Computed values

compound; symmetry; system; experiment; method; remark; result
CsYTe3O8; R-3; -; a = 7.377, c = 28.933 Å (298 K, diffraction); revPBE; -; "lattice constant a 7.546 Å; lattice constant c 30.112 Å"
tetragonal zinc germanium phosphide (110) grown on cubic TbNiSb (110); -; -; -; r²SCAN+rVV10 with HSE06 band edges; 4f levels left out; "valence offset (film less substrate) -0.50 eV; conduction offset (film less substrate) 0.92 eV"
YIrPtGe2; P4/nmm; -; -; r²SCAN; -; "shear modulus 51.7 GPa; Young's modulus 140 GPa; Poisson ratio 0.35; density 11.5 g/cm³; hydrostatic bulk modulus 160 GPa; universal anisotropy index 0.41"
RbLiPaCl6; P-31c; -; -; r²SCAN+rVV10; -; "electron density of states mass 28 m_e; effective density of conduction states at 300 K 3.6e+21 per cm³; distance to the next conduction band of its spin 0.00 eV; distance to the conduction bottom of the other spin 0.34 eV; hole density of states mass 26 m_e; effective density of valence states at 300 K 3.4e+21 per cm³"
AgCdAlTe3; Cm; Te vacancy, site 2a at 0.5 0 0.26; -; HSE; -; "transition level above valence band (+2/0) 0.16 eV; transition level below conduction band (+2/0) 1.17 eV; transition level above valence band (0/-1) 0.95 eV; transition level below conduction band (0/-1) 0.38 eV; transition level above valence band (-1/-2) 1.26 eV; transition level below conduction band (-1/-2) 0.07 eV"
gamma-BiB3O6; -; H interstitial; -; r²SCAN with HSE06 band edges; -; "transition level above valence band (+1/-1) 3.82 eV; transition level below conduction band (+1/-1) 1.11 eV"
InxGa1−xSb (x = 0.1875)/aluminum antimonide heterojunction, strained to InAs (001); -; -; -; HSE06 + SOC; -; "electron barrier from the first layer into the second 0.467 eV; hole barrier from the first layer into the second 0.514 eV; theoretical first layer's gap 0.439 eV; theoretical second layer's gap 1.42 eV"
YB6; Pm-3m; -; -; r²SCAN; -; "interband ε2 (0.5 eV) 5.4; interband ε2 (0.75 eV) 1.6; interband ε2 (1 eV) 0.63; interband ε2 (1.25 eV) 0.38; interband ε2 (1.5 eV) 0.42; interband ε2 (2 eV) 0.66"
hexagonal copper(I) iodide (11-20) grown on cubic lithium chloride (100); -; -; -; r²SCAN+rVV10 with HSE06 band edges; -; "valence offset (film less substrate) 2.31 eV; conduction offset (film less substrate) -2.99 eV"
InSe; Pnnm; (010) surface plane, top layer Se, then In, from the bulk band edges; -; HSE; -; surface ionization energy 6.32 eV
ordered W0.75Mo0.25; Immm; -; -; GGA-PBEsol; -; volume 15.6 Å³/atom
K2Mn3Po4; Ibam; -; -; HSE; -; theoretical least direct gap 2.12 eV
chalcostibite-type CuSbSe2; -; -; -; r²SCAN+rVV10; -; "electrons per atom (filled shells, Cu 3d) 9.7; band centre from the valence band top (filled shells, Cu 3d) -2.08 eV; electrons per atom (filled shells, Sb 5s) 1.9; band centre from the valence band top (filled shells, Sb 5s) -9.00 eV; electrons per atom (filled shells, Sb 5p) 2.6; electrons per atom (filled shells, Se 4p) 4.6"
Cs3KAu4; Pm-3m; -; -; r²SCAN-L; -; electron effective mass 0.39 m_e
Zr2PdAu3Al2; P3m1; -; -; MACE-MPA-0 (machine-learned potential); -; lowest optical phonon at the zone centre (negative if imaginary) 54.94 cm⁻¹
ZnGa12Al6; R-3; -; -; r²SCAN; -; "wavelength (dip in reflectance) 420 nm; reflectance (dip in reflectance) 76 %"
Cu2NiSiO5; C2/m; (001) surface plane, top layer O, then 2 Cu, from the bulk band edges; -; HSE; -; surface ionization energy 6.73 eV
ordered In0.125Ga0.875Se0.875S0.125; P3m1; +2% biaxial strain in the (0001) plane; -; HSE06@PBE; -; theoretical band gap 1.12 eV
Ag16Cu8PtP7Se32; P1; -; -; r²SCAN; -; bulk modulus 43 GPa
ordered FrNaTe0.75Se0.25; I4mm; +3% uniaxial strain along [110]; -; r²SCAN; without LO-TO splitting; highest zone-center phonon 182 cm-1
ludwigite (Mg2FeO2(BO3)); -; -; refractive index 1.865 (ludwigite, at 589 nm, middle principal value); HSE; -; "electronic permittivity 3.47; refractive index 1.86; birefringence 0.096; reflectance below the gap 0.091; electronic polarisability 9.26 Å³ per formula unit"
LiHfIrGe; F-43m; -; -; r²SCAN; without LO-TO splitting; highest zone-center phonon 392 cm-1
orthorhombic Zr3N4; -; Al at the Zr position, site 4c at 0.07 0.25 0.12; -; HSE; -; "transition level above valence band (+3/-1) 0.38 eV; transition level below conduction band (+3/-1) 1.60 eV"
LiNbF6; R-3; -; -; HSE; -; "theoretical least direct gap 7.66 eV; theoretical band gap with spin-orbit coupling 7.58 eV"
hexagonal MnPtGa; P63/mmc; dilute Te solute; -; r²SCAN; "it replaces Ga; with a chemical potential of -0.45 eV for the replaced atom"; heat of solution from its element 1.50 eV
SrMgNiZn2; Imm2; -; -; r²SCAN; -; volume 20.3 Å³/atom
Ta2NiB3; Fmmm; -; -; r²SCAN; -; "reflectance (450 nm) 45 %; reflectance (550 nm) 47 %; reflectance (633 nm) 47 %; reflectance (650 nm) 47 %"
Ca2CrN3; P-1; (110) surface, ending in Ca over N; -; r²SCAN; -; surface energy 1.01 J/m2
Ruddlesden-Popper Ba2ZrS4 (001) with a body-centered tetragonal indium (001) overlayer; -; -; -; r²SCAN+rVV10 with HSE06 band edges; this method failed a lab check: a barrier's change between two metals on one substrate; "electron barrier -0.415 eV; hole barrier 1.78 eV"
Ca2Ag15In2; R-3m; -; -; r²SCAN; -; "states at the Fermi level per eV per atom of its element (Ca 3d) 0.39; states at the Fermi level per eV per atom of its element (Ag 4d) 0.045; states at the Fermi level per eV per atom of its element (In 5s) 0.079; states at the Fermi level per eV per atom of its element (In 5p) 0.81"
Sr3NiPbO6; R-3c; Se at the O position, 1 in 24; -; r²SCAN+rVV10; -; "net spin moment of the cell 8 μB; largest spin moment on one atom 1.630 μB"
LaOI on BiOI; -; -; -; r²SCAN+rVV10 with HSE06 band edges; this method failed a lab check: barrier for holes; hole barrier from the lower sheet into the upper 0.194 eV